DFT results

Calculations on Sm3Sc3Pd2Pt (space group P-62m, No. 189) with DFT-r2SCAN yield an atomic volume of 23.4 Å^3/atom.
With HSE06@PBE, we obtain for SrMg2Sb2 (space group P-3m1, No. 164) (+2% equibiaxial strain in (0001)) a computed band-gap energy of 1.29 eV.
With DFT-r2SCAN, we obtain for LiAlGeO4 (space group Imma) a volumetric mass density of 4.35 g/cm³, an energy relative to competing phases of 8 meV/atom and a cohesive energy Ec of 5.42 eV/atom.
Calculations on B2AsSb (space group R3m, No. 160) with DFT-PBEsol yield a single-crystal elastic constant C13 of 39.71 GPa, a single-crystal elastic constant C33 of 287.6 GPa, a single-crystal elastic constant C44 of 92.05 GPa, a Poisson's ratio from the Hill-averaged bulk and shear moduli of 0.169, an estimated Vickers hardness (empirical correlation) of 15.28 GPa and a longitudinal sound velocity vl (polycrystalline) of 6.644 km s⁻¹.
Calculations on OsSi (osmium monosilicide) (space group Pm-3m, No. 221) with DFT-r2SCAN yield an atomic volume of 12.6 Å^3/atom. As measured, OsSi (P213) has a volume of 13.22 Å³/atom (diffraction).
With PET-OMat-S (machine-learned potential), we obtain for antiperovskite Sc3InN (space group Pm-3m, No. 221) a min. optical phonon freq. at Γ (imag. as negative) of 146.6 cm^-1.
Calculations on Rh2As3 (space group Pbcn, No. 60) with DFT-PBE yield a volumetric mass density of 8.05 g/cm³, an energy relative to competing phases of 173 meV/atom, a cohesive energy Ec of 4.39 eV/atom and an electronic density of states at the Fermi level N(EF) of 0.63 per eV per atom.
With DFT-HSE06, we obtain for CsPaSe3 (space group Pnma, No. 62) a computed band-gap energy of 2.34 eV.
With DFT-PBE, we obtain for NaNO2 (space group Imm2) (+1.6% uniaxial strain along [010], other dimensions held) a computed band-gap energy of 2.41 eV. As measured, unstrained NaNO2 (Imm2) has an optical gap of 3.22 eV (77 K, optical absorption onset).
With a learned potential, at 300 K with vibrations, on a structure that the potential relaxed and DFT didn't, we obtain for LiFe3PdP12 (space group R-3, No. 148) a volume at 300 K from a machine-learned potential including vibrational effects of 14.18 Å^3/atom.
With DFT-PBE, we obtain for 2H-CuInO2 (space group P63/mmc) an atomic volume of 14.3 Å^3/atom. In experiments on CuInO2 (R-3m), the volume is 13.60 Å³/atom (diffraction).
With DFT-PBEsol, we obtain for ZrTiMo4N6 (space group P-3m1, No. 164) (+0.75% equibiaxial strain in (0001)) a density of states within about 0.4 eV of the Fermi energy of 0.375 states/eV per atom, an E_strain of 2.171 meV/atom and a mean in-plane normal stress in the tension-positive convention of 4.663 GPa.
Calculations on Na2BiSb (space group P21/c, No. 14) with r²SCAN+rVV10 yield a shear modulus μ of 8.3 GPa and a Young modulus of 21.9 GPa.
With r²SCAN, from the optical spectrum, we obtain for RuO2 (ruthenium dioxide) (space group P42/mnm, No. 136) a ħω_p (Drude) of 2.82 eV. Experimentally, it has a plasma energy of 5.22 eV (Drude term of Drude-Lorentz fit, bulk).
Calculations on HgGaO2 (space group P63/mmc, No. 194) with DFT-PBEsol (remark: doubtful) yield a min. optical phonon freq. at Γ (imag. as negative) of -134.9 cm^-1.
With GW (G0W0@r²SCAN), we obtain for CaCN2 (calcium cyanamide) (space group R-3m, No. 166) a computed band-gap energy of 5.96 eV.
Calculations on Rb2Mn3O2(SeO3)2 (space group C2, No. 5) with DFT-r2SCAN yield a volumetric mass density of 4.13 g/cm³ and a cohesive energy Ec of 4.10 eV/atom.
With DFT-r2SCAN, we obtain for Li2MnSnS4 (space group Pc, No. 7) a largest atomic magnetic moment of 4.20 μ_B, a saturation magnetization of 0.00 T and an energy change from FM to the most stable non-FM ordering of -4 meV per magnetic atom.
Calculations on TaWFe2B2 (space group Pmn21, No. 31) with DFT-r2SCAN yield a computed band-gap energy of 0.00 eV.
Calculations on LuNi2O4 (space group I41/a, No. 88) with DFT-r2SCAN yield a bulk modulus K of 198 GPa.
With PET-MAD-S 1.6+D3(BJ) (machine-learned potential), we obtain for rock-salt SrS (space group Fm-3m) (-1.2% uniaxial strain along [111]) a κl,avg (300 K) of 14.40 W/(m·K), a κL perpendicular to c at 300 K of 14.52 W/(m·K), a κL,c(300 K) of 14.16 W/(m·K) and a directionally averaged lattice thermal conductivity at 300 K without isotope scattering of 14.53 W/(m·K).
With r²SCAN+rVV10, we obtain for KBaPt3Sb3 (space group P-6, No. 174) an atomic volume of 31.8 Å^3/atom.
Calculations on MnHfO3 (space group Pnma, No. 62) with DFT-r2SCAN yield an atomic volume of 11.7 Å^3/atom.
Calculations on wurtzite aluminum phosphide (space group P63mc, No. 186) (+1% [1-100] uniaxial strain) with DFT-PBEsol yield a total (electronic + ionic) dielectric constant of 10.7. In experiments on unstrained AlP (F-43m), the static permittivity is 9.8 (300 K).
With r²SCAN+rVV10, for the best-conducting or the mean polarisation, we obtain for Sr4C13P2 (space group P-3, No. 147) a lowest plasmon energy (best-conducting or mean polarization) of 1.87 eV.
Calculations on La2InSn2 (space group Immm) with DFT-r2SCAN yield a volumetric mass density of 6.88 g/cm³, a cohesive energy Ec of 4.11 eV/atom and an electronic density of states at the Fermi level N(EF) of 0.504 per eV per atom.
Calculations on Ga4AsN3 (space group P-43m, No. 215) with PET-OMAD-S (machine-learned potential) yield a longitudinal sound velocity vl (polycrystalline) of 6.121 km s⁻¹, a transverse wave speed cT in a polycrystalline solid of 3.372 km s⁻¹ and a Debye temperature from elastic constants of 466.0 K.
Calculations on neutral V(O) (site 4 of 4) in HfTiO4 (hafnium titanate) (space group P21, No. 4) (24-atom host supercell) with DFT-HSE06 yield a computed largest energy gap near the Fermi level of 2.578 eV and a computed occupied-unoccupied gap of 1.577 eV. When HfTiO4 (orthorhombic, Pbcn) is measured, the optical gap is 3.42 eV (film, annealed, indirect allowed transition, XPS Hf:Ti 0.38:0.62, optical absorption).
With r²SCAN+rVV10, we obtain for CsBa7Ge3Bi (space group Pm, No. 6) a computed band-gap energy of 0.30 eV.
With rev-vdW-DF2, we obtain for Sr2Bi2ICl (space group P4/nmm, No. 129) an atomic volume of 32.8 Å^3/atom.
With MACE-MPA-0 (machine-learned potential), we obtain for Sc2AlN3 (space group Immm, No. 71) an atomic volume of 10.5 Å^3/atom.
With DFT-r2SCAN, we obtain for LaHg (space group Cmcm, No. 63) a volumetric mass density of 9.24 g/cm³, an energy relative to competing phases of 24 meV/atom, a cohesive energy Ec of 2.75 eV/atom and an electronic density of states at the Fermi level N(EF) of 0.83 per eV per atom.